DFT results

BeF2 (P6_222, hexagonal) by DFT-PBEsol → average volume per atom 12.3 Å³ per atom [measured: volume 12.43 Å³/atom (diffraction)]